First-principles data

At the r2SCAN meta-GGA level, AlZn3 (space group Cmmm) shows a volume of 14.9 Å³/atom. According to r2SCAN meta-GGA, InAg5Mg3 (space group P6_3/mcm) has a reflectance (450 nm) of 75 %, a reflectance (550 nm) of 75 %, a reflectance (633 nm) of 75 % and a reflectance (650 nm) of 76 %. At the SevenNet-0 (machine-learned potential) level, Fe4TiTa (space group F-43m) (in the HfTiFe4 lattice) shows a lowest optical phonon at the zone centre (negative if imaginary) of 88.22 cm⁻¹. According to r2SCAN meta-GGA, Ba4Nb2WO12 (space group R3m) has an electrons per atom (filled shells, O 2p) of 5.0 and a band centre from the valence band top (filled shells, O 2p) of -1.89 eV. According to r2SCAN meta-GGA, Ir2YLaB2N2 (space group P4mm) has a permittivity at 633 nm (ε1) of 5.2 and a permittivity at 633 nm (ε2) of 9.8. At the r2SCAN meta-GGA level, the (100) surface of CaNiGe (space group P4/nmm) (ending in CaNiGe over CaNiGe) shows a tensile surface stress averaged over directions of 1.3 N/m. At the r2SCAN meta-GGA level, TaAlO4 (space group Pbcn) (temperature: 300 K) shows a lattice thermal conductivity of 11 W/(m K), an isotopically pure lattice thermal conductivity of 11 W/(m K), a lattice thermal conductivity in 100 nm grains of 7.2 W/(m K), a lattice thermal diffusivity of 3.9 mm²/s, an isochoric heat capacity of 2.89 MJ/(m³ K) and a heat capacity weighted anharmonic linewidth percent of frequency of 1.2. In the lab, TaAlO4 (C2/m) shows a thermal conductivity of 3.9 W/(m K) (polycrystal, 94.5% dense, 298 K, laser flash with DSC heat capacity). At the r2SCAN meta-GGA level, Au3Pd2Sc3 (space group P-62m) shows an interband ε2 (0.5 eV) of 84, an interband ε2 (0.75 eV) of 43, an interband ε2 (1 eV) of 33, an interband ε2 (1.25 eV) of 29, an interband ε2 (1.5 eV) of 21 and an interband ε2 (2 eV) of 14. According to r2SCAN meta-GGA, Al3Pd (space group Pnma) has a reflectance (450 nm) of 62 %, a reflectance (550 nm) of 60 %, a reflectance (633 nm) of 58 % and a reflectance (650 nm) of 58 %. According to r2SCAN meta-GGA, V2NbTi2B6 (space group Cmmm) has a formation energy of -0.92 eV/atom. According to HSE06 hybrid DFT, a Cr-on-Sn substitution (Cr_{Sn}) in Sn7Ti3O20 (space group Cmmm) (crystallographic site 4l, atomic coordinates 0, 0.5, 0.1) has a transition level above valence band (+1/0) of 0.59 eV, a transition level below conduction band (+1/0) of 3.12 eV, a transition level above valence band (0/-1) of 1.24 eV and a transition level below conduction band (0/-1) of 2.46 eV. According to r2SCAN meta-GGA, Zn2Ag10Ca (space group Fmmm) has a unscreened plasma energy of free electrons of 6.12 eV, a least unscreened plasma energy over polarisations of 5.88 eV, a lowest plasmon of 7.67 eV, a plasmonic quality −ε1/ε2 at 633 nm of 2.7, a sunlight absorbed by an opaque piece of 16 % and a daylight through a 10 nm film of 40 %. According to r2SCAN+rVV10, RhCs3Cl6 (space group C2/m) has an elastic constant (C46) of -3.4 GPa. According to r2SCAN+rVV10 shifted to the HSE06 gap, C8H10N4OS2 (space group P2_1) has a refractive index at long wavelengths of 1.85, an electronic permittivity of 3.43, a refractive index at 589 nm of 1.92, a birefringence at long wavelengths of 0.295, a birefringence at 589 nm of 0.357 and an onset of direct absorption at 1 per μm of 2.86 eV. According to optB88-vdW, RhBa2 (space group Fm-3m) has a density of states within about 0.2 eV of the Fermi level of 0.736 states/eV per atom and a mean Fermi velocity of 4.600 10⁵ m/s. At the r2SCAN meta-GGA level, In2Mg6N (space group Fm-3m) shows a permittivity at 633 nm (ε1) of -5.0 and a permittivity at 633 nm (ε2) of 20. At the r2SCAN meta-GGA level, Ca2Zn3Ga5 (space group P-4m2) shows a width of hyperbolic range of 0.00 eV and a mean interband ε2 from 800 to 2500 nm of 24. At the r2SCAN meta-GGA level, HfPuSr2O6 (space group C2/m) shows an effective density of valence states at 300 K of 6.6e+20 per cm³, a distance to the next valence band of its spin of 0.04 eV and a distance to the valence top of the other spin of 1.86 eV. At the DD-RSH-CAM level, antisite Sn on the Zn sublattice (Sn_{Zn}) in ordered ZnSn0.5Si0.5As2 (space group I-4) (2a (0, 0, 0)) shows a transition level above valence band (+2/+1) of 1.28 eV, a transition level below conduction band (+2/+1) of 0.22 eV, a transition level above valence band (+1/0) of 1.33 eV and a transition level below conduction band (+1/0) of 0.17 eV. At the r2SCAN+rVV10 level, ordered Hg0.5Cd0.5S (space group I-42d) shows a distance to the next valence band of 0.00 eV. At the r2SCAN+rVV10 level, Al4AgNaK2S8 (space group P2_1/c) shows a bulk modulus of 44 GPa. At the r2SCAN meta-GGA level, ZrF4 (space group P21/c) (at 600 K) shows a frequency below which heat is carried (50%) of 67 cm-1 and a frequency below which heat is carried (90%) of 201 cm-1. At the r2SCAN + spin-orbit coupling level, SnHgS (space group Cmcm) (remark: The undoped crystal's own electrons and holes change the coefficient by 10 μV/K or more up to 10²⁰ per cm³ at 300 K, up to 10²⁰ at 600 K and up to 10²⁰ at 900 K, and the second set's often at heavier doping and lower temperature too. Those values, of which some even have their sign reversed, hang on the overlap, and on giving electrons and holes the same relaxation time. r2SCAN can close a real gap. HSE06 gives these bands no gap) shows a undoped conductivity over relaxation time (c, 300 K) of 98 ×10¹⁸ per Ω m s, a undoped conductivity over relaxation time (c, 600 K) of 110 ×10¹⁸ per Ω m s and a undoped conductivity over relaxation time (c, 900 K) of 110 ×10¹⁸ per Ω m s. According to GAM, Fe4Ti3 (space group I4/mmm) (in the Mn3Fe4 lattice) (remark: doubtful) has a net magnetic moment of 0.89 μB/atom.